crystal & space group & system & method & remark & result & lab value \\
\hline
CaGa2Se4 (calcium selenogallate) & #70 & - & r2SCANh & - & mean atomic volume 25 A^3/atom & volume 25.00 Å³/atom (diffraction) \\
Sr7Nb6O21 & #148 & - & DFT (r2SCAN) & metallic, and in good metals electrons carry most of the heat & bulk-to-shear modulus ratio 1.96; longitudinal acoustic velocity 6.61 km s⁻¹; transverse sound velocity 3.64 km s⁻¹; mean sound velocity vm 4.06 km s⁻¹; T_Debye 510 K; κph,min 1.4 W/mK & - \\
Sc6Sn2Sb & #189 & - & DFT (r2SCAN) & - & density of states at the Fermi energy 0.78 per eV per atom & - \\
Al(100) deposited on YScO3(001), fit 4 & - & - & r2SCAN+rVV10 & - & shortest film–substrate distance 1.82 angstrom; interface dipole potential step ΔV 1.79 eV & - \\
HgIn4P4Se & #160 & same cell size and shape as HgIn4P4S & EV93 & - & me* 0.09 m_0 & - \\
Bi2CmTiNbO9 & #4 & - & DFT (r2SCAN) & - & average Bi Bader charge 1.99 e; ⟨q_Bader⟩(Cm) 2.14 e; average Ti Bader charge 2.33 e; average Nb Bader charge 2.84 e; average O Bader charge -1.25 e & - \\
Rb2VCl3F & #71 & +2.4% uniaxial strain parallel to [001] & DFT (LDA) & not the ground state & maximum site-projected spin moment 3.055 μ_B & - \\
Sc5IrPt4 & P4/mmm & - & DFT (r2SCAN) & - & hyperbolic window width 0.00 eV; average interband ε₂ between 800 and 2500 nm 17 & - \\
NbCo(0 0 1) slab & #62 & thickness t = 10.0 Å & DFT (PBEsol) & - & surface energy 2.6 J m-2 & - \\
Zr2Ni3Si & P63/mmc & - & DFT (r2SCAN) & - & size of the Ni NMR quadrupolar coupling CQ 4.73 MHz; highest NQR transition frequency for Ni 2.69 MHz; Vzz(Si) 0.04 ×10²¹ V/m²; quadrupole asymmetry parameter for silicon 0.00 & - \\
RbCuGaF6 & #5 & - & r2SCAN shifted to the HSE06 gap & - & n∞ 1.38; optical permittivity ε_opt 1.92; refractive index n (λ = 589 nm) 1.39; long-wavelength refractive-index anisotropy 0.035; Δn(589 nm) 0.037; Abbe coefficient 96 & - \\
CaAg4F6 & #1 & holes & HSE06 + SOC & The holes are so heavy that they may hop rather than move in bands, which the calculation assumes & (PF/τ)_max (300 K) 9.7 ×10¹⁰ W/(m K² s); (PF/τ)_max (600 K) 8.7 ×10¹⁰ W/(m K² s); (PF/τ)_max (900 K) 7.7 ×10¹⁰ W/(m K² s) & - \\
TiMoGe2Si2 & #38 & +2% uniaxial strain parallel to [001] & DFT (PBEsol) & - & lowest optical phonon frequency at Γ (imaginary shown as negative) 135.2 cm-1 & - \\
C14H24CuN2O10S4 & P-1 & - & r2SCAN+rVV10 & - & Nv at 300 K 3.9e+20 cm⁻³; energy separation to the next valence band of the same spin 0.64 eV; E_VBM − E_VBM(opposite spin) 0.27 eV & - \\
YPt2(110) deposited on Ba3SnO(110) & - & - & r2SCAN+rVV10 & - & ideal work of separation (W_sep) 1.69 J m-2; shortest film–substrate distance 2.62 angstrom; work function difference (YPt2 minus Ba3SnO) 2.36 eV & - \\
LaPd4In6 & I-42m & - & DFT (r2SCAN) & - & interband imaginary permittivity ε″ at 0.5 eV 37; interband imaginary permittivity ε″ at 0.75 eV 34; interband imaginary permittivity ε″ at 1 eV 42; interband imaginary permittivity ε″ at 1.25 eV 33; interband imaginary permittivity ε″ at 1.5 eV 24; interband imaginary permittivity ε″ at 2 eV 26 & - \\